formula & space group & system & method & remark & result & experiment \\
\hline
Ag3TiF7 & R3m & - & DFT (r2SCAN) & - & vibrational contribution to the entropy at 50 K 43 J/(mol K); vibrational contribution to the entropy at 100 K 116 J/(mol K); vibrational contribution to the entropy at 200 K 236 J/(mol K); vibrational contribution to the entropy at 298 K 327 J/(mol K); vibrational contribution to the entropy at 600 K 504 J/(mol K); vibrational contribution to the entropy at 1000 K 641 J/(mol K) & - \\
Ta2Se & C2/m & - & DFT (r2SCAN) & - & convex hull distance ΔE$_{hull}$ 47 meV/atom; E$_{coh}$ 6.63 eV atom⁻¹; D(E$_{F}$) 0.50 per eV per atom; Sommerfeld constant without mass enhancement 3.51 mJ/(mol K²); density 13.2 g cm⁻³; DFT+SOC formation energy -0.490 eV atom⁻¹ & Ta2Se (P4/nmm): Sommerfeld coefficient 12.39 mJ/(mol K²) (from the low-temperature heat capacity, on a polycrystal) \\
CaFe$_{4}$O$_{6}$ & Cmcm & - & r2SCAN+U & - & heat capacity at 50 K and constant volume 24 J/(mol K); heat capacity at 100 K and constant volume 87 J/(mol K); heat capacity at 200 K and constant volume 180 J/(mol K); heat capacity at 298 K and constant volume 222 J/(mol K); heat capacity at 600 K and constant volume 260 J/(mol K); heat capacity at 1000 K and constant volume 268 J/(mol K) & - \\
Cr$_{5}$Co & Cmmm & - & PBEsol+DMFT & - & electronic specific-heat coefficient γ 54.858 mJ/(mol K²) & - \\
AgAsSeS & Pm & - & DFT (r2SCAN) & - & heat capacity at 50 K and constant volume 46.0 J/(mol K); heat capacity at 100 K and constant volume 72.8 J/(mol K); heat capacity at 200 K and constant volume 90.0 J/(mol K); heat capacity at 298 K and constant volume 94.8 J/(mol K); heat capacity at 600 K and constant volume 98.4 J/(mol K); heat capacity at 1000 K and constant volume 99.2 J/(mol K) & - \\
TiNb$_{3}$C$_{2}$P$_{2}$ & P3m1 & - & DFT (r2SCAN) & - & convex hull distance ΔE$_{hull}$ 12 meV/atom; E$_{coh}$ 6.72 eV atom⁻¹; D(E$_{F}$) 0.28 per eV per atom; Sommerfeld constant without mass enhancement 5.28 mJ/(mol K²); density 6.40 g cm⁻³ & - \\
Co3IrSi2 & Pmc21 & - & DFT (r2SCAN) & - & convex hull distance ΔE$_{hull}$ 39 meV/atom; E$_{coh}$ 5.47 eV atom⁻¹; D(E$_{F}$) 0.50 per eV per atom; Sommerfeld constant without mass enhancement 7.02 mJ/(mol K²); density 10.29 g cm⁻³; DFT+SOC formation energy -0.359 eV atom⁻¹ & - \\
CsCuZrSe$_{3}$ & Cmcm & - & PBEsol, harmonic, at constant volume & - & isochoric heat capacity at T = 298 K from harmonic lattice dynamics (DFT-PBEsol) 144.0 J/(mol K) & - \\
K$_{2}$Sn(OH)$_{6}$ & R-3 & - & DFT (r2SCAN) & - & vibrational contribution to the entropy at 50 K 21 J/(mol K); vibrational contribution to the entropy at 100 K 72 J/(mol K); vibrational contribution to the entropy at 200 K 168 J/(mol K); vibrational contribution to the entropy at 298 K 246 J/(mol K); vibrational contribution to the entropy at 600 K 424 J/(mol K); vibrational contribution to the entropy at 1000 K 578 J/(mol K) & - \\
V$_{2}$IrNi$_{2}$Si$_{4}$ & P3m1 & -1% uniaxial strain parallel to [0001] & PBEsol+DMFT & - & electronic specific-heat coefficient γ 40.275 mJ/(mol K²) & - \\
LiMoO$_{2}$ & R-3m & - & r2SCAN+U & - & vibrational contribution to the entropy at 50 K 3.6 J/(mol K); vibrational contribution to the entropy at 100 K 15.6 J/(mol K); vibrational contribution to the entropy at 200 K 46.4 J/(mol K); vibrational contribution to the entropy at 298 K 74.4 J/(mol K); vibrational contribution to the entropy at 600 K 135.2 J/(mol K); vibrational contribution to the entropy at 1000 K 184.4 J/(mol K) & - \\
CuCo2(AsO4)2 & P-1 & - & r2SCAN+U & - & heat capacity at 50 K and constant volume 39 J/(mol K); heat capacity at 100 K and constant volume 105 J/(mol K); heat capacity at 200 K and constant volume 190 J/(mol K); heat capacity at 298 K and constant volume 238 J/(mol K); heat capacity at 600 K and constant volume 295 J/(mol K); heat capacity at 1000 K and constant volume 313 J/(mol K) & - \\
RhAl2 & Fm-3m & - & PBEsol+DMFT & - & electronic specific-heat coefficient γ 3.423 mJ/(mol K²) & - \\
MnGaMoO$_{6}$ & P4$_{2}$nm & - & r2SCAN+U & - & heat capacity at 50 K and constant volume 11.7 J/(mol K); heat capacity at 100 K and constant volume 49.5 J/(mol K); heat capacity at 200 K and constant volume 120.6 J/(mol K); heat capacity at 298 K and constant volume 162.0 J/(mol K); heat capacity at 600 K and constant volume 205.2 J/(mol K); heat capacity at 1000 K and constant volume 216.9 J/(mol K) & - \\
Ga$_{2}$SbBi & P-4m2 & - & DFT (PBEsol) & - & lowest Γ-point phonon frequency excluding acoustic modes (imaginary reported as negative) 39.45 cm⁻¹; directionally averaged linear coefficient of thermal expansion (CTE) at 300 K 6.517 ppm/°C; Grüneisen γ(300 K) 0.687; molar heat capacity at constant pressure and 300 K 96.32 J/(mol K); standard entropy at 298.15 K 168.36 J/(mol K) & - \\
WRu$_{5}$Si$_{4}$ & P4/mmm & - & DFT (r2SCAN) & - & convex hull distance ΔE$_{hull}$ 2 meV/atom; E$_{coh}$ 6.36 eV atom⁻¹; D(E$_{F}$) 0.25 per eV per atom; Sommerfeld constant without mass enhancement 5.9 mJ/(mol K²); density 10.41 g cm⁻³; DFT+SOC formation energy -0.538 eV atom⁻¹ & - \\
La$_{3}$Pd$_{6}$Al$_{2}$ & Im-3m & - & DFT (r2SCAN) & - & convex hull distance ΔE$_{hull}$ 35 meV/atom; E$_{coh}$ 4.83 eV atom⁻¹; D(E$_{F}$) 0.38 per eV per atom; Sommerfeld constant without mass enhancement 9.8 mJ/(mol K²); density 8.13 g cm⁻³ & - \\
BaGa$_{2}$ & Imma & - & DFT (r2SCAN) & - & convex hull distance ΔE$_{hull}$ 36 meV/atom; E$_{coh}$ 3.11 eV atom⁻¹; D(E$_{F}$) 0.15 per eV per atom; Sommerfeld constant without mass enhancement 1.05 mJ/(mol K²); density 5.93 g cm⁻³ & - \\
TiMoGaC & P-3m1 & - & DFT (r2SCAN) & - & convex hull distance ΔE$_{hull}$ 68 meV/atom; E$_{coh}$ 5.71 eV atom⁻¹; D(E$_{F}$) 0.27 per eV per atom; Sommerfeld constant without mass enhancement 2.56 mJ/(mol K²); density 7.00 g cm⁻³ & - \\
Ni$_{4}$Se & I-42m & lattice fixed to that of Pd$_{4}$Se & PBEsol+DMFT & doubtful: a control may not isolate what it is meant to, or may not be quite as described & electronic specific-heat coefficient γ 108.80 mJ/(mol K²) & - \\
Co2VSe4 & Cm & - & DFT (r2SCAN) & - & convex hull distance ΔE$_{hull}$ 56 meV/atom; E$_{coh}$ 3.98 eV atom⁻¹; D(E$_{F}$) 0.31 per eV per atom; Sommerfeld constant without mass enhancement 5.18 mJ/(mol K²); density 6.67 g cm⁻³ & - \\
BaAgIn$_{2}$Pb & I4mm & - & DFT (r2SCAN) & - & convex hull distance ΔE$_{hull}$ 0.0 meV/atom; E$_{coh}$ 2.96 eV atom⁻¹; D(E$_{F}$) 0.26 per eV per atom; Sommerfeld constant without mass enhancement 3.05 mJ/(mol K²); density 7.70 g cm⁻³; DFT+SOC formation energy -0.468 eV atom⁻¹ & - \\
SrGd$_{2}$O$_{4}$ & Fd-3m & - & DFT (r2SCAN) & - & heat capacity at 50 K and constant volume 30.8 J/(mol K); heat capacity at 100 K and constant volume 72.8 J/(mol K); heat capacity at 200 K and constant volume 126.0 J/(mol K); heat capacity at 298 K and constant volume 148.4 J/(mol K); heat capacity at 600 K and constant volume 167.3 J/(mol K); heat capacity at 1000 K and constant volume 172.2 J/(mol K) & - \\
HfTiCN & Pmma & - & PBEsol+DMFT & - & electronic specific-heat coefficient γ 4.256 mJ/(mol K²) & - \\
Ba$_{2}$Zn$_{3}$Al$_{5}$ & P-4m2 & - & DFT (r2SCAN) & - & convex hull distance ΔE$_{hull}$ 30 meV/atom; E$_{coh}$ 2.90 eV atom⁻¹; D(E$_{F}$) 0.45 per eV per atom; Sommerfeld constant without mass enhancement 10.6 mJ/(mol K²); density 4.42 g cm⁻³ & - \\
NASICON-type AgHf$_{2}$(PO$_{4}$)$_{3}$ & - & - & DFT (r2SCAN) & - & vibrational contribution to the entropy at 50 K 52 J/(mol K); vibrational contribution to the entropy at 100 K 126 J/(mol K); vibrational contribution to the entropy at 200 K 259 J/(mol K); vibrational contribution to the entropy at 298 K 367 J/(mol K); vibrational contribution to the entropy at 600 K 612 J/(mol K); vibrational contribution to the entropy at 1000 K 821 J/(mol K) & - \\
Ag$_{3}$Ga & P-6m2 & - & DFT (PBEsol) & - & standard entropy at 298.15 K 169.48 J/(mol K) & - \\
Zr2FeRh & P4/mmm & - & PBEsol+DMFT & - & electronic specific-heat coefficient γ 17.872 mJ/(mol K²) & - \\
SnFeBi2O6 & #14 & - & r2SCAN+U & - & vibrational contribution to the entropy at 50 K 27 J/(mol K); vibrational contribution to the entropy at 100 K 78 J/(mol K); vibrational contribution to the entropy at 200 K 175 J/(mol K); vibrational contribution to the entropy at 298 K 252 J/(mol K); vibrational contribution to the entropy at 600 K 410 J/(mol K); vibrational contribution to the entropy at 1000 K 534 J/(mol K) & - \\
VNiIr6 & Fmmm & - & DFT (r2SCAN) & - & convex hull distance ΔE$_{hull}$ 90 meV/atom; E$_{coh}$ 6.70 eV atom⁻¹; D(E$_{F}$) 0.89 per eV per atom; Sommerfeld constant without mass enhancement 16.88 mJ/(mol K²); density 19.24 g cm⁻³; DFT+SOC formation energy -0.199 eV atom⁻¹ & - \\
NiCu$_{4}$P$_{2}$ & Cmcm & - & PET-MAD, harmonic, on a structure that the potential relaxed and DFT didn't & - & edge ratio ν$_{high}$/ν$_{low}$ of the lowest-lying vibrational band gap predicted by an ML potential (1 for a gapless spectrum) 1.05; zero-point energy from a machine-learned potential 35.0 meV/atom; vibrational contribution to the entropy at T = 298 K (ML potential) 220.5 J/(mol K) & - \\
La$_{5}$Al$_{12}$ & I-4m2 & - & r2SCAN, harmonic & - & upper bound over lower bound of the lowest forbidden phonon frequency range (DFT-r2SCAN, 1 if there is none) 1; zero-point vibrational energy (ZPVE) from the r2SCAN meta-GGA 35.8 meV/atom; S$_{vib}$(298 K, r2SCAN) 536 J/(mol K) & - \\